First-principles data

Compound & Space group & Method & Compression modulus [GPa] & measured \\
\hline
tetragonal LaC$_{2}$ & - & r2SCAN+rVV10 & 100 & bulk modulus 76.3 GPa (tetragonal CaC2-type, 300 K, synchrotron powder XRD in diamond anvil cell) \\
Ga$_{2}$Ni$_{4}$Co$_{2}$C & No. 123 & r2SCAN meta-GGA & 205 & - \\